Computed values

When O3-nickel(IV) oxide is calculated with r²SCAN, the ρ is 4.89 g/cc and the cohesive energy (E_coh) is 4.33 eV/atom. We ran HSE06@PBE on zinc-blende GaN (F-43m) and found that its calculated E_gap is 3.0 eV. Experimentally, it has a band gap of 3.23 eV (zincblende, direct, modulated photoreflectance). We ran AFQMC on cohesion (with the RPA's size correction) on ordered ZnSiAs₀.₅P₁.₅ (#5) and found that its auxiliary-field QMC cohesive energy E_coh is 3.58 eV/atom and its fraction of the cohesive energy due to electron correlation is 48 %. We ran r²SCAN on In3GaAl2Sb6 (P2) and found that its lattice parameter a is 6.352 angstrom, its cell parameter along the b axis is 6.378 angstrom and its c-axis length is 10.02 angstrom. We ran HSE on ScPtLi2 (P4/mmm) (at 10 GPa) and found that its average volume per atom is 15 Å3/atom. When Ba3AsBr2 (Immm) is calculated with r2SCAN+rVV10, the modulus of the bromine nuclear quadrupole coupling e²Qq/h is 8.12 MHz and the max. NQR freq. (Br) is 4.12 MHz. We ran r²SCAN on GdNiSi2 (Cmcm) and found that its magnetization M is 0.0 μB per atom. We ran r²SCAN on Cl3 Nd3 O6 U1 (#176) (for T = 600 K) and found that its median group velocity of heat-carrying phonons along the direction of lowest thermal conductivity is 1.5 km s⁻¹ and its median τ of heat-carrying phonons along the direction of lowest κ is 3.0 ps. We ran HSE on Ba24CrW7O48 (Fm-3m) and found that its average volume per atom is 17 Å3/atom. We ran r²SCAN on Bi1 Ta1 Ti2 (#123) and found that its Ti 3d orbital occupancy per atom is 2.9, its occupied Ti 3d band centre relative to EF is -1.51 eV, its Ta 5d orbital occupancy per atom is 4.2, its occupied Ta 5d band centre relative to EF is -1.60 eV, its Bi 6s orbital occupancy per atom is 1.6 and its occupied Bi 6s band centre relative to EF is -12.06 eV. We ran r²SCAN on Au1 Ba6 Ir1 Pt2 (#146) and found that its volume dependence of the magnetic moment, ∂ln m/∂ln V is -1.17 and its inverse volume compressibility is 27.3 GPa. When Al6 Au2 Ba2 Si3 (#107) is calculated with r²SCAN, the CIE L* is 78, the CIELAB red-green coordinate a* is 0.00, the CIELAB b* is -2 and the C* is 2. When O vacancy in BaAs2O6 (C2/c) (site 8f at 0.18 0.38 0.04) is calculated with r2SCAN with HSE06 band edges (remark: further charges may be stable), the ZPL for capture of a valence-band hole (initial charge state +1) is 2.56 eV, the relaxation energy for hole capture in charge state +1 is 1.82 eV, the average phonon energy ⟨ħω⟩ for hole trapping at a defect of charge +1 is 50 meV, the lower bound on the Huang–Rhys factor S for hole capture in charge state +1 is 36.5 and the classical hole capture barrier (q = +1) is 0.08 eV. When beta-indium(II) selenide is calculated with B3LYP, the calculated E_gap is 1.5 eV. In the lab, it shows a band gap of 1.34 eV (as the energy of the lowest free exciton, at 17 K, by optical absorption, on a single crystal). We ran r²SCAN on Ir on amorphous SiO2 (remark: a learned potential made the glass) and found that its effective work function of the metal on the dielectric is 4.88 eV, its vacuum work function of the electrode cleaved from the insulator is 5.23 eV and its work of adhesion Wad for rigid separation is 0.591 J/m^2. When AgF (argentous fluoride) (#194) is calculated with HSE06 with spin–orbit coupling, the Seebeck tensor component Saa at 900 K without doping is -713 μV K⁻¹ and the undoped thermopower at 900 K with ∇T along c is -390 μV K⁻¹. When HfTa2N (P4/nmm) is calculated with Eliashberg theory (on r2SCAN's linear response, with PBEsol's spin-orbit correction), the clean-limit coherence length (r2SCAN, with any SOC correction) is 167 nm, the product λ⟨ω²⟩ of EPC constant and mean square phonon frequency in r2SCAN, with any SOC correction is 271 meV² and the logarithmic moment ω_log of the Eliashberg spectral function at the r2SCAN level, after any spin-orbit correction is 14.2 meV. When Ag1 Co1 F4 (#65) is calculated with r2SCAN+U, the E(VB) − E(VB−1) in the spin channel of the valence-band maximum is 0.00 eV. When Co2 Fe3 Ni3 (#71) is calculated with r2SCAN with spin–orbit coupling, the Co orbital moment for magnetization along the c axis is 0.078 Bohr magnetons. We ran r²SCAN on Ba2AuGe (Cmcm) (remark: metallic, and in good metals electrons carry most of the heat) and found that its B/G is 1.97, its compressional wave velocity is 2.65 km s⁻¹, its shear-wave speed cs is 1.46 km s⁻¹, its mean sound speed is 1.62 km s⁻¹, its Debye characteristic temperature is 147 K and its minimum lattice contribution to the thermal conductivity is 0.29 W/m·K. When Ce1 Sn3 (#221) is calculated with vdW-DF-cx, the ΔEf is -0.6 eV/atom. When it is measured, the formation enthalpy is -234.4 kJ/mol (powder, direct calorimetry). When Ni3 Ru1 Sc2 (#194) is calculated with r²SCAN, the bare plasma frequency ωpl is 3.19 eV, the √⟨v_F²⟩ is 2.26 ×10⁵ m/s, the λ × ρ0 is 12.4 ×10⁻¹⁶ Ω m², the minimum plasma energy ħω_p is 2.83 eV, the ħω_p (max) is 3.35 eV and the ρ0λ along the best axis is 11.2 ×10⁻¹⁶ Ω m². When Ag3 Cl6 I2 Np1 (#12) is calculated with r2SCAN+rVV10, the calculated E_gap is 0.0 eV. When PbBi2S4 (R-3m) is calculated with r²SCAN, the ΔEf is -0.5 eV/atom. When Al3 Ga2 O8 (#12) (-0.5% strain applied along the [100] axis) is calculated with SG4, the near-Fermi-level density of states (DOS, window half-width ≈ 0.4 eV) is 0.389 states/eV per atom. We ran HSE on B2 Li2 O6 Sn1 (#147) and found that its calculated bandgap in the monolayer limit is 5.87 eV. When C1 Mn2 Si2 Y2 (#12) is calculated with r²SCAN, the elastic modulus c11 is 199 GPa, the elastic modulus c12 is 64.2 GPa, the elastic modulus c13 is 28.4 GPa, the elastic modulus c22 is 160 GPa, the elastic modulus c23 is 92.7 GPa and the elastic modulus c33 is 173 GPa. We ran r2SCAN+rVV10 on Bi4 Mn1 Te7 (#12) and found that its Bi 6s orbital occupancy per atom is 2.0, its normalized first moment of the occupied Bi 6s projected density of states about the VBM is -10.79 eV, its Bi 6p orbital occupancy per atom is 2.6, its Mn 3d orbital occupancy per atom is 5.4, its normalized first moment of the occupied Mn 3d projected density of states about the VBM is -3.26 eV and its Te 5s orbital occupancy per atom is 1.9. We ran r²SCAN on TaFe4Pd (F-43m) and found that its ΔEf is -0.1 eV/atom. When Ag1 Ba1 Bi1 Te3 (#11) is calculated with r2SCAN+rVV10, the elastic modulus c44 is 17.2 GPa, the elastic modulus c55 is 13.7 GPa, the elastic modulus c66 is 34.1 GPa, the elastic modulus c15 is -2.9 GPa, the elastic modulus c25 is -1.2 GPa and the elastic modulus c35 is 0.8 GPa. When the (010) surface plane of F1 Fr1 O2 Se1 (#11) (13.2 Å thin film) is calculated with r2SCAN+D3(BJ)-ATM, the surface energy is 0.3 J/m^2. We ran r2SCAN+rVV10 on non-crystalline SnSbTe (atomic ratio Sn:Sb:Te = 13:8:79) (remark: a learned potential made the glass) and found that its mass density is 5.92 g/cc.